DFT results

Formula  Symmetry  Case  Theory  Remark  Highest optical phonon frequency at Γ [cm-1]  experiment
Na5AuSe12  No. 4  -  r2SCAN+rVV10  without LO-TO splitting  266  -
CrB-type CaSi  No. 63  -0.8% biaxial strain parallel to (001)  PET-OMAD-S (machine-learned potential)  without LO-TO splitting  382  CaSi (Cmcm): highest zone-centre phonon = 355.9 cm⁻¹ (film, micro-Raman at room temperature)
Heusler LiPd2Ge  No. 225  -  LDA  without LO-TO splitting  411  -
Na2PoTe  No. 63  -  r2SCAN+rVV10  without LO-TO splitting  201  -
AuCu3-type YIn3  No. 221  +1% biaxial strain parallel to (001)  LDA  without LO-TO splitting  172  -
half-Heusler YPdBi  F-43m  -  GGA-PBE  without LO-TO splitting  153  -
hcp Ag  No. 194  -  PET-OMAD-S (machine-learned potential)  without LO-TO splitting  171  -
TlCNO  Ima2  -  r2SCAN+rVV10  without LO-TO splitting  2090  -
Bi(CO3)F  No. 62  -  HSE  without LO-TO splitting  1548  -
TiW  Cmmm  -  PET-MAD-S 1.6 (machine-learned potential)  without LO-TO splitting  226  -
ordered Mg0.5Zn0.5O  No. 26  -2% uniaxial deformation along [100]  PET-OMat-S+D3(BJ) (machine-learned potential)  without LO-TO splitting  556  -
GaB2P3  No. 119  -  GGA-PBEsol  without LO-TO splitting  727  -